Simulation summary

K$_{2}$H$_{2}$Te [C2/c] | MACE-MPA-0 (machine-learned potential) (remark: without LO-TO splitting) | highest phonon wavenumber at q = 0 (without LO–TO splitting): 4148 cm⁻¹
intermetallic Cr$_{2}$Pt [Fd-3m] | AM05 (remark: without LO-TO splitting) | highest phonon wavenumber at q = 0 (without LO–TO splitting): 295 cm⁻¹
protactinium iridium antimonide Pa$_{3}$Ir$_{3}$Sb$_{4}$ [I-43d] | r²SCAN (remark: without LO-TO splitting) | highest phonon wavenumber at q = 0 (without LO–TO splitting): 193 cm⁻¹
potassium sodium oxide KNaO [P4/nmm] | r²SCAN (remark: without LO-TO splitting) | highest phonon wavenumber at q = 0 (without LO–TO splitting): 340 cm⁻¹
Zn$_{4}$P$_{6}$N$_{12}$S [I-43m] | r²SCAN (remark: without LO-TO splitting) | highest phonon wavenumber at q = 0 (without LO–TO splitting): 1137 cm⁻¹
MnO [P63mc], on the lattice of CdO | r²SCAN (remark: without LO-TO splitting) | highest phonon wavenumber at q = 0 (without LO–TO splitting): 397 cm⁻¹; vs experimental value: unstrained MnO (rhombohedrally distorted rock salt, type-II antiferromagnetic, Fm-3m): highest zone-centre phonon 293.6 cm⁻¹ (single crystal, 4.3 K, inelastic neutron scattering)
Al$_{5}$NAs$_{2}$P$_{2}$ [R3m] | PET-OMat-S (machine-learned potential) (remark: without LO-TO splitting) | highest phonon wavenumber at q = 0 (without LO–TO splitting): 678 cm⁻¹
Ag3CuAl4 [P4/mmm] | PET-OMAD-S (machine-learned potential) (remark: without LO-TO splitting) | highest phonon wavenumber at q = 0 (without LO–TO splitting): 393 cm⁻¹
scandium germanide ScGe$_{2}$ [Cmcm], +1.2% axial strain in the [001] direction | r²SCAN (remark: without LO-TO splitting) | highest phonon wavenumber at q = 0 (without LO–TO splitting): 267 cm⁻¹
HfSn$_{2}$S$_{3}$Se$_{3}$ [P3m1] | r2SCAN+D3(BJ) (remark: without LO-TO splitting) | highest phonon wavenumber at q = 0 (without LO–TO splitting): 335 cm⁻¹
nickel tungsten selenide NiWSe$_{4}$ [P2/c] | r²SCAN (remark: without LO-TO splitting) | highest phonon wavenumber at q = 0 (without LO–TO splitting): 257 cm⁻¹
Cu$_{4}$S$_{3}$O [I-42m], at a pressure of 7.5 GPa | PET-MAD-S 1.6 (machine-learned potential) (remark: without LO-TO splitting) | highest phonon wavenumber at q = 0 (without LO–TO splitting): 450 cm⁻¹
MnAgTl2Te4 [I-42m] | r²SCAN (remark: without LO-TO splitting) | highest phonon wavenumber at q = 0 (without LO–TO splitting): 189 cm⁻¹
lanthanum thallium carbide La$_{3}$TlC [Pm-3m] | PET-OMAD-S (machine-learned potential) (remark: without LO-TO splitting) | highest phonon wavenumber at q = 0 (without LO–TO splitting): 113 cm⁻¹
Na2AcYS4 [P2/m], at 3 GPa | PBEsol (remark: without LO-TO splitting) | highest phonon wavenumber at q = 0 (without LO–TO splitting): 284 cm⁻¹
cesium mercury lead selenide Cs$_{2}$HgPbSe$_{4}$ [I-4] | PBEsol (remark: without LO-TO splitting) | highest phonon wavenumber at q = 0 (without LO–TO splitting): 191 cm⁻¹